How well do first-principles methods describe La4Re6O19 (I23)?

Band gap. Calculations give 0.00 eV with r²SCAN and 0.00 eV with r²SCAN+rVV10. In the lab it is 0 eV (KSbO3-type cubic, metallic, no gap).